Calculations on F6Ga2Ti in P-3m1, no. 164 with r2SCAN+U+rVV10 yield an electrons per atom (filled shells, F 2p) of 5.5 and a band centre from the valence band top (filled shells, F 2p) of -6.25 eV. Calculations on spinel iron chromium sulfide in Fd-3m, no. 227 with B3LYP yield a spin moment of Fe of 3.42 μB and a spin moment of Cr of 2.80 μB. Measurements on FeCr2S4 (Fd-3m) find an ordered moment of 4.2 μB (powder, for Fe, neutron diffraction) and an ordered moment of 2.9 μB (for Cr, 4.2 K, neutron powder diffraction). Calculations on O6OsPb2Tl2 in C2/m, no. 12 with r2SCAN yield an electrons per atom (filled shells, Pb 6p) of 1.0, a band centre from the Fermi level (filled shells, Pb 6p) of -4.54 eV, an electrons per atom (filled shells, Os 5d) of 5.2, a band centre from the Fermi level (filled shells, Os 5d) of -4.98 eV, an electrons per atom (filled shells, O 2p) of 4.9 and a band centre from the Fermi level (filled shells, O 2p) of -3.98 eV. With r2SCAN, we obtain for Au2Sn2Sr in C2/m, no. 12 an absorption of a small sphere in water (400 to 700 nm) of 17 μm²/μm³ and an absorption of a small sphere in water (700 to 1350 nm) of 7.5 μm²/μm³. Calculations on AuO2Sb in P21/m, no. 11 with MACE-MPA-0 (machine-learned potential) yield a formation energy of -0.9 eV/atom. Calculations on Li3Tb2DyS6 in C2/m with r2SCAN yield a distance to the next valence band of 0.08 eV. With HSE06+D3, we obtain for a sheet of CdI2-type VBr2 in P-3m1 (1 layer) (remark: not the ground state) a cleavage energy of 0.2 J/m2. With r2SCAN, we obtain for Ba2CdO6W in Fm-3m, no. 225 (using the Ba2ZnWO6 cell parameters) a Poisson's ratio (Hill average) of 0.325, a longitudinal speed of sound in a polycrystal of 6.179 km/s, a transverse speed of sound in a polycrystal of 3.147 km/s and an elastic Debye temperature of 441.2 K. With HSE06, we obtain for the alpha-stannous fluoride(10-1) surface in C2/c, no. 15 (outermost layer F, subsurface Sn, from the bulk band edges) a surface electron affinity of 1.9 eV. Calculations on GaLa6Mg5 in Cmmm, no. 65 with r2SCAN yield a permittivity at 633 nm (ε1) of -7.5 and a permittivity at 633 nm (ε2) of 21. With PBEsol, we obtain for C5Si3TaTi in P3m1, no. 156 a lowest optical phonon at the zone centre (negative if imaginary) of 53.22 cm⁻¹. With PBEsol, we obtain for Au3CuIn3Pd2 in P-62m, no. 189 (at p = 5 GPa) a density of states within about 0.2 eV of the Fermi level of 0.303 states/eV per atom. Calculations on AgCoMg4Pd2 in R-3m, no. 166 with PBEsol (remark: not the ground state) yield a volume of 16 Å³/atom. Calculations on Al2AsLiS4Zn2 in C2, no. 5 with r2SCAN yield a volume of 20 Å³/atom. With r2SCAN, we obtain for the Bi4GaIn3(102) surface in I-42m, no. 121 (remark: on (102), next to Bi and Ga) a barrier to splitting gaseous H2 in r2SCAN of 1.3 eV, an energy of H2's fragments side by side in r2SCAN of 0.61 eV and a transition-state energy for splitting H2 in r2SCAN of 1.30 eV. With HSE06, we obtain for Bi2Sn2Te5 in P-3m1, no. 164 a formation energy of -0.3 eV/atom.